Calculated properties

formula  symmetry  case  functional  remark  result  observed
tetragonal Cs$_{2}$AgMg$_{2}$F$_{7}$  I4/mmm  -  hybrid DFT (HSE06)  -  calculated min. direct gap 5.59 eV; calculated band gap with SOC 5.34 eV; calculated smallest same-k valence-to-conduction gap with SOC 5.41 eV  -
tetragonal MgCo$_{2}$Al$_{3}$  P4/mmm  -  DFT (r2SCAN)  -  V$_{zz}$ at the Mg nucleus 0.27 ×10²¹ V/m²; (V$_{xx}$ − V$_{yy}$)/V$_{zz}$ at the Mg site 0.00; magnitude of C$_{Q}$(Mg) 1.28 MHz; maximum magnesium nuclear quadrupole resonance (NQR) frequency 0.383 MHz; V$_{zz}$ at the Co nucleus 0.62 ×10²¹ V/m²; (V$_{xx}$ − V$_{yy}$)/V$_{zz}$ at the Co site 0.00  -
monoclinic Ba$_{2}$Pr$_{2}$Co$_{4}$O$_{11}$  P2/m  -  r2SCAN+U  -  stiffness coefficient c$_{46}$ -0.6 GPa  -
orthorhombic PbSiO$_{4}$  C222$_{1}$  -  r2SCAN50+SOC  -  calculated E$_{gap}$ 6.08 eV  -
tetragonal Mn$_{2}$RhSi  I$\bar{4}$m2  -  DFT (r2SCAN)  -  maximum ρλ over the transport axes 23.7 ×10⁻¹⁶ Ω m²  -
monoclinic GaSi$_{3}$C$_{3}$N  Pm  -  DFT (r2SCAN)  -  Raman shift of the strongest line 707 cm⁻¹; % of total integrated Raman intensity in the dominant peak 16; Raman scattering efficiency S of the strongest mode 32 ×10⁻⁹ per cm per sr; Raman scattering efficiency dS/dΩ summed over all modes 210 ×10⁻⁹ per cm per sr; isotropic average of the electronic dielectric tensor 6.26  -
Fe2CoNi4W  P4/mmm  1 + 1 superlattice  PET-OMat-S (machine-learned potential)  -  K$_{0}$ 188 GPa  -
triclinic Cu$_{3}$MgV$_{4}$O$_{14}$  P1  -  Boltzmann equation in r2SCAN+U  -  relative contribution of phonon coherences to the lattice thermal conductivity at 300 K (BTE, r2SCAN+U) 40.90 %; mean phonon Γ/ω (r2SCAN+U, 300 K) 5.1 %  -
CoTa3S6  P6322  -  DFT (r2SCAN)  -  elastic shear modulus 66.1 GPa; elastic modulus 160 GPa; lateral contraction ratio ν 0.21; theoretical density 7.60 g/cm3; bulk modulus −V(∂P/∂V) 86.9 GPa; A$_{U}$ 0.42  -
monoclinic Ba$_{3}$Ga$_{2}$Sb$_{4}$  C2/m  -  r2SCAN+SOC  The undoped crystal's own electrons and holes change the coefficient by 10 μV/K or more up to 10²⁰ per cm³ at 300 K, up to 10²¹ at 600 K and up to 10²¹ at 900 K, and the second set's often at heavier doping and lower temperature too. Those values, of which some even have their sign reversed, hang on the overlap, and on giving electrons and holes the same relaxation time. r2SCAN can close a real gap. HSE06 gives these bands no gap  S (undoped, third-best conducting axis, 300 K) -4 uV/K; S (undoped, third-best conducting axis, 900 K) 23 uV/K  -
C49 ZrSi$_{2}$  -  under biaxial strain of -1% in the (001) plane  OFR2  -  cell volume per atom 16.3 A^3/atom  unstrained ZrSi2 (Cmcm): volume 16.71 Å³/atom (diffraction)
cubic ZnBe$_{3}$Te$_{4}$  P$\bar{4}$3m  -  hybrid DFT (HSE06)  -  calculated min. direct gap 2.70 eV  -
Cs2NaPO4  P21/m  -  DFT (r2SCAN)  -  energy separation ΔE to the next valence band 0.00 eV  -
monoclinic KNaMgCl$_{4}$  P2$_{1}$/m  -  hybrid DFT (HSE06)  -  calculated E$_{gap}$ 6.35 eV  -
orthorhombic Rh$_{2}$Te  Pnma  -  DFT (PBEsol)  -  cell volume per atom 16.5 A^3/atom  -
rhombohedral MgGeN$_{2}$  R$\bar{3}$m  -  DFT (PBEsol)  -  K$_{0}$ 200 GPa  -